DFT results

Compound; Symmetry; Case; Theory; Remark; Result; lab value
Bi₃AsS₃; R3m; -; HSE06; -; computed band gap 1.67 eV; -
Mg₂Ag₂F₇; Fd3̄m; -; HSE06; -; computed gap of one spin 5.53 eV; -
Ga₃InAsSb₃; R3m; (0001)-plane biaxial strain: -3%; PBEsol; without LO-TO splitting; top optical phonon 249 cm⁻¹; -
monoclinic double perovskite NbInSr₂O₆; -; Li_Sr; r2SCAN with HSE06 band edges; -; "zero phonon line (electron capture at charge 0) 4.38 eV; relaxation energy (electron capture at charge 0) 1.18 eV; mean phonon energy (electron capture at charge 0) 48 meV; lower bound on the Huang Rhys factor (electron capture at charge 0) 24.6; classical barrier to nonradiative capture (electron capture at charge 0) 2.16 eV; emission peak if radiative (electron capture at charge 0) 3.20 eV"; -
CoGdGe; Pnma; -; r2SCAN; -; "nearest neighbours (Co–Ge) 2.48 Å; nearest neighbours (Gd–Co) 2.88 Å"; -
Pd₃MgNb₆; Amm2; -; HSE06; -; energy of formation -0.27 eV per atom; -
MgGeSbAsO₈; Cm; -; r2SCAN+rVV10; -; energy of mixing from MgGeSb2O8 and MgGeAs2O8 in the C2/m structure 17.47 meV/atom; -
defect chalcopyrite Al₂CdS₄; -; -; HSEsol; -; "computed least direct gap 4.01 eV; computed band gap with spin-orbit coupling 3.96 eV; density 3.16 g/cm³"; optical gap = 3.94 eV (assuming a direct transition, at 85 K, from optical transmittance and reflectance, on a single crystal), band gap = 3.82 eV (single crystal, 295 K, transmittance and reflectance), density = 3.04 g/cm³ (direct experimental density, not x-ray)
Ca2Pd2CoNiP4; C222; -; r2SCAN; -; energy of formation -0.85 eV per atom; -
Pd₂LaSb; R3̄m; -; PBEsol; -; "lowest optical phonon at the zone centre (negative if imaginary) 43.20 cm⁻¹; resistivity from phonons at 300 K (in the basal plane) 22.18 μΩ cm; resistivity from phonons at 300 K (along c) 54.52 μΩ cm; electron-phonon coupling constant λ 0.476; electrons' mean free path at 300 K 6.379 nm"; -
ScZr2NbC4; P2/m; -; r2SCAN; -; "shear modulus 173 GPa; Young's modulus 416 GPa; Poisson ratio 0.20; density 6.17 g/cm³; hydrostatic bulk modulus 233 GPa; universal anisotropy index 0.02"; -
GaAuS₂; Cc; -; r2SCAN; -; "elastic constant (C11) 79.0 GPa; elastic constant (C12) 23.0 GPa; elastic constant (C13) 35.2 GPa; elastic constant (C22) 36.8 GPa; elastic constant (C23) 20.9 GPa; elastic constant (C33) 40.5 GPa"; -